compound  symmetry  system  theory  result  experiment
BaNdBi6  Fm-3m  element: Nd  PBEsol, harmonic  ratio of the lowest phonon gap's upper edge to its lower (1 if there is no gap) by PBEsol 1; zero-point energy by PBEsol 11.7 meV per atom; vibrational entropy at 298 K by PBEsol 457.6 J/(mol K); harmonic heat capacity at 298 K by PBEsol 197.6 J/(mol K); mean frequency of Nd's vibrations by PBEsol 52 cm⁻¹; root-mean-square displacement of Nd along one axis at 298 K by PBEsol 0.194 Å  -
Tl2ThF6  P-62m  -  PBEsol, harmonic  ratio of the lowest phonon gap's upper edge to its lower (1 if there is no gap) by PBEsol 1.07; zero-point energy by PBEsol 33.4 meV per atom; vibrational entropy at 298 K by PBEsol 332.1 J/(mol K); harmonic heat capacity at 298 K by PBEsol 207.0 J/(mol K)  -
La2MgNiO6  R-3  element: Ni  PBEsol, harmonic  ratio of the lowest phonon gap's upper edge to its lower (1 if there is no gap) by PBEsol 1.17; zero-point energy by PBEsol 62.9 meV per atom; vibrational entropy at 298 K by PBEsol 204 J/(mol K); harmonic heat capacity at 298 K by PBEsol 195 J/(mol K); mean frequency of Ni's vibrations by PBEsol 370 cm⁻¹  -
La3AlCl3  Pm-3m  -  PBEsol, harmonic  ratio of the lowest phonon gap's upper edge to its lower (1 if there is no gap) by PBEsol 1.27; zero-point energy by PBEsol 27.0 meV per atom; vibrational entropy at 298 K by PBEsol 265.3 J/(mol K); harmonic heat capacity at 298 K by PBEsol 165.9 J/(mol K)  -
NbZn2Ga  P42/mmc  -  PBEsol, harmonic  ratio of the lowest phonon gap's upper edge to its lower (1 if there is no gap) by PBEsol 1; zero-point energy by PBEsol 31.7 meV per atom; vibrational entropy at 298 K by PBEsol 126.8 J/(mol K)  -
TaTc2Sb  Fm-3m  element: Sb  PBEsol, harmonic  ratio of the lowest phonon gap's upper edge to its lower (1 if there is no gap) by PBEsol 1; zero-point energy by PBEsol 30.7 meV per atom; vibrational entropy at 298 K by PBEsol 131.2 J/(mol K); harmonic heat capacity at 298 K by PBEsol 94.4 J/(mol K); mean frequency of Sb's vibrations by PBEsol 163 cm⁻¹; root-mean-square displacement of Sb along one axis at 298 K by PBEsol 0.058 Å  -
ThBi  Fm-3m  -  PBEsol, harmonic  ratio of the lowest phonon gap's upper edge to its lower (1 if there is no gap) by PBEsol 1.15; zero-point energy by PBEsol 15.9 meV per atom; vibrational entropy at 298 K by PBEsol 100.6 J/(mol K)  -
cesium cadmium bromide (CsCdBr3)  Imma  -  PBEsol, harmonic  ratio of the lowest phonon gap's upper edge to its lower (1 if there is no gap) by PBEsol 1; zero-point energy by PBEsol 13.5 meV per atom; vibrational entropy at 298 K by PBEsol 278.0 J/(mol K)  -
cesium tellurium iodide (Cs2TeI6)  Fm-3m  element: Cs  PBEsol, harmonic  ratio of the lowest phonon gap's upper edge to its lower (1 if there is no gap) by PBEsol 1.61; zero-point energy by PBEsol 11.3 meV per atom; vibrational entropy at 298 K by PBEsol 549.9 J/(mol K); mean frequency of Cs's vibrations by PBEsol 35 cm⁻¹; mean force constant of Cs by PBEsol 10 N/m; root-mean-square displacement of Cs along one axis at 0 K by PBEsol 0.0624 Å  -
Ba5Al12  Immm  -  PBEsol, harmonic  ratio of the lowest phonon gap's upper edge to its lower (1 if there is no gap) by PBEsol 1; zero-point energy by PBEsol 30.4 meV per atom; vibrational entropy at 298 K by PBEsol 609 J/(mol K); harmonic heat capacity at 298 K by PBEsol 398 J/(mol K)  -
LuPaO4  I41/amd  -  PBEsol, harmonic  ratio of the lowest phonon gap's upper edge to its lower (1 if there is no gap) by PBEsol 1; zero-point energy by PBEsol 59.6 meV per atom; vibrational entropy at 298 K by PBEsol 128.4 J/(mol K); harmonic heat capacity at 298 K by PBEsol 119.4 J/(mol K)  -
cobalt orthosilicate (Co2SiO4)  I-42d  -  PBEsol, harmonic  ratio of the lowest phonon gap's upper edge to its lower (1 if there is no gap) by PBEsol 1.16; zero-point energy by PBEsol 74.8 meV per atom; vibrational entropy at 298 K by PBEsol 135.1 J/(mol K); harmonic heat capacity at 298 K by PBEsol 125.3 J/(mol K)  Co2SiO4 (Pnma): heat capacity 133.9 J/(mol K) (298 K); Co2SiO4 (olivine, Pnma): standard entropy 142.6 J/(mol K) (single crystal, 298.15 K, integration of adiabatic calorimetry heat capacity)
ThSn2  Cmcm  element: Sn  PBEsol, harmonic  ratio of the lowest phonon gap's upper edge to its lower (1 if there is no gap) by PBEsol 1; zero-point energy by PBEsol 19.0 meV per atom; vibrational entropy at 298 K by PBEsol 132.9 J/(mol K); mean frequency of Sn's vibrations by PBEsol 106 cm⁻¹; mean force constant of Sn by PBEsol 86 N/m; root-mean-square displacement of Sn along one axis at 0 K by PBEsol 0.0388 Å  -
Lu2ThO4F2  P-3m1  element: Th  PBEsol, harmonic  ratio of the lowest phonon gap's upper edge to its lower (1 if there is no gap) by PBEsol 1; zero-point energy by PBEsol 53.6 meV per atom; vibrational entropy at 298 K by PBEsol 211.5 J/(mol K); mean frequency of Th's vibrations by PBEsol 144 cm⁻¹; mean force constant of Th by PBEsol 357 N/m; root-mean-square displacement of Th along one axis at 0 K by PBEsol 0.025 Å  -
NaDyPb2  P4/mmm  -  PBEsol, harmonic  ratio of the lowest phonon gap's upper edge to its lower (1 if there is no gap) by PBEsol 1; zero-point energy by PBEsol 15.1 meV per atom; vibrational entropy at 298 K by PBEsol 206.8 J/(mol K)  -
LiLuSi2O6  C2/c  -  PBEsol, harmonic  ratio of the lowest phonon gap's upper edge to its lower (1 if there is no gap) by PBEsol 1.03; zero-point energy by PBEsol 84.7 meV per atom; vibrational entropy at 298 K by PBEsol 166 J/(mol K)  -